[PBEsol] Ta7VC8 (P-1): density of states within about 0.4 eV of the Fermi level = 0.350 states/eV per atom
[PBEsol] In2BiS4 (Imma), +4.5% uniaxial strain along [010], other dimensions held (remark: doubtful: the average over energy may be far from the value at the Fermi level itself, and can even change the other way): density of states within about 0.4 eV of the Fermi level = 0.260 states/eV per atom
[LDA] Co2FeSi (Fm-3m): density of states within about 0.4 eV of the Fermi level = 1.232 states/eV per atom, spin polarisation near the Fermi level = -66.05 %, largest spin moment on one atom = 2.539 μB; vs lab value: ordered moment 2.6 μB (L2_1 full Heusler, for Fe, 300 K, XMCD at L2)
[PBEsol] V6PtGa (Pm-3), neutral vacancy on the gallium sublattice, 32-atom supercell: density of states within about 0.4 eV of the Fermi level = 1.261 states/eV per atom
[r2SCAN] Y2AuIn8 (Cmmm), lanthanum substitutional on yttrium, 1 in every 6 substituted: density of states within about 0.4 eV of the Fermi level = 0.397 states/eV per atom
[HSE06] NiAgIn4 (P4/mmm), neutral vacancy on the indium sublattice, 24-atom supercell: density of states within about 0.4 eV of the Fermi level = 0.345 states/eV per atom
[HSE03] HfMn4Zn (F-43m): density of states within about 0.4 eV of the Fermi level = 0.823 states/eV per atom
[PBEsol] VCrB4 (Pmma): density of states within about 0.4 eV of the Fermi level = 0.533 states/eV per atom, spin polarisation near the Fermi level = 27.07 %, shear modulus (Hill average) = 213.8 GPa, Young's modulus (Hill average) = 511.1 GPa, largest spin moment on one atom = 0.915 μB, Poisson's ratio (Hill average) = 0.196